Compound	Symmetry	System	experiment	Method	Remark	Result
Ca5As4P4	C2/m	(110) surface, ending in P over As, from the bulk band edges	-	r²SCAN	-	surface EA 3.5 eV
NaPrTe2	Fd-3m	(210) surface, ending in Pr0.5Te0.5 (out of NaPrTe2) over NaPr0.5Te1.5 (out of NaPrTe2) and NaPrTe2, from the bulk band edges	-	r2SCAN+rVV10	4f levels left out	surface EA 3.1 eV
(11$\bar{2}$0) Ca$_{2}$Au$_{2}$PSb surface	No. 156	4.4 Å thick	-	r²SCAN	-	surface EA 2.9 eV
(110) Sn$_{5}$O$_{2}$(PO$_{4}$)$_{2}$ surface	No. 2	outermost layer O, subsurface Sn, from the bulk band edges	-	r²SCAN	-	surface EA 2.6 eV
(001) MgGa$_{2}$TeSe$_{3}$ surface	No. 1	outermost layer a half layer of Ga, subsurface 2 Se, from the bulk band edges	-	HSE06	-	surface EA 4.2 eV
(110) FeSi-type RuSi surface	-	outermost layer Si, subsurface RuSi, from the bulk band edges	-	HSE06	-	surface EA 4.5 eV
KCl2	C2/m	(010) surface, 4.3 Å film	-	TPSS	-	surface EA 3.2 eV
BiSbTe$_{3}$	-	sheet	-	MS2	-	EA 4.3 eV
(100) In$_{2}$GaAlTe$_{4}$ surface	No. 5	7.0 Å thick	-	HSE06	-	surface EA 3.7 eV
BeTl2SiTe4	I-42m	(100) surface, 12.5 Å film	-	HISS+SOC	-	surface EA 5.1 eV
(201) La$_{5}$O$_{2}$NS$_{4}$ surface	No. 12	outermost layer S, subsurface N, from the bulk band edges	-	HSE06	-	surface EA 2.9 eV
(11$\bar{2}$0) La$_{2}$FePdO$_{6}$ surface	No. 148	5.6 Å thick	-	HSE06	not the ground state	surface EA 4.9 eV
(20$\bar{1}$) Ag$_{2}$Al$_{2}$TeS$_{3}$ surface	No. 5	outermost layer Ag, subsurface S, from the bulk band edges	-	r²SCAN	-	surface EA 3.8 eV
(150) SnS surface	No. 36	outermost layer S, subsurface Sn and S, from the bulk band edges	SnS (Pnma): surface electron affinity = 3.65 eV (single crystal, 300 K, XPS and IPES)	HSE06	-	surface EA 3.9 eV
(001) CaFe$_{3}$O$_{5}$ surface	No. 63	outermost layer O, subsurface Fe, from the bulk band edges	-	HSE06	-	surface EA 3.7 eV
AgCuIn2Te2Se2	C2	(20-1) surface, ending in CuInTe2 over Se, from the bulk band edges	-	HSE06	-	surface EA 4.7 eV
(210) rock-salt SrSe surface	-	outermost layer a half layer of SrSe, subsurface SrSe, from the bulk band edges	SrSe (Fm-3m): surface electron affinity = 1.77 eV (temperature dependence of conductivity and thermionic emission)	HSE06	-	surface EA 2.0 eV
(11$\bar{2}$0) InAl$_{3}$Sb$_{4}$ surface	No. 160	6.6 Å thick	-	LDA	-	surface EA 4.8 eV
(11$\bar{2}$2) SrGeTeO$_{6}$ surface	No. 149	outermost layer O, subsurface 2 O, from the bulk band edges	-	HSE06	-	surface EA 3.4 eV
(10$\bar{1}$1) MgGeF$_{6}$ surface	No. 148	outermost layer a half layer of Mg, subsurface F, from the bulk band edges	-	HSE06	-	surface EA 3.7 eV
TiS$_{2}$I$_{2}$	-	antimony incorporated on the sulfur sublattice (SbS) (site 1 of 2) in a sheet, on 1 of 12 sublattice sites	-	HSE06	doubtful	EA 4.8 eV
K3HSe2O8	C2/c	(20-1) surface, ending in half a plane of H over O, from the bulk band edges	-	HSE06	-	surface EA 2.4 eV
(100) Pb$_{5}$S$_{2}$Se$_{3}$ surface	No. 71	8.5 Å thick	-	PBEsol	-	surface EA 3.7 eV
(001) AgCuIn$_{2}$S$_{4}$ surface	No. 121	outermost layer a half layer of AgCu, subsurface 2 S, from the bulk band edges	-	r²SCAN	-	surface EA 4.8 eV
ZnRhF6	R-3	(10-11) surface, ending in half a plane of Zn over F, from the bulk band edges	-	r²SCAN	-	surface EA 7.8 eV
(110) NaCdVO$_{4}$ surface	No. 63	outermost layer a half layer of Cd, subsurface O, from the bulk band edges	-	HSE06	-	surface EA 2.5 eV
(100) Gd$_{2}$Ti$_{2}$O$_{7}$ surface	No. 36	outermost layer Gd$_{2}$Ti$_{2}$O$_{7}$, subsurface Gd$_{2}$Ti$_{2}$O$_{7}$, from the bulk band edges	-	HSE06	-	surface EA 1.6 eV
(10$\bar{1}$1) Be$_{3}$N$_{2}$ surface	No. 194	outermost layer a half layer of N, subsurface 2 Be, from the bulk band edges	-	r²SCAN	-	surface EA 1.1 eV
MgMoN2	P63/mmc	(10-11) surface, ending in half a plane of Mg over Mo, from the bulk band edges	-	r²SCAN	-	surface EA 2.6 eV
(10$\bar{1}$0) Ba$_{3}$Hf$_{2}$TiO$_{9}$ surface	No. 164	outermost layer a half layer of O, subsurface BaTiO, from the bulk band edges	-	r²SCAN	-	surface EA 3.0 eV
CaAgVO4	Pnma	(001) surface, ending in half a plane of O over half a plane of O, Ag, V, 2 O, Ca, Ca, 2 O, V, Ag and 2 O, from the bulk band edges	-	HSE06	-	surface EA 3.6 eV
AlAsSiS	-	sheet	-	LDA	doubtful	EA 4.0 eV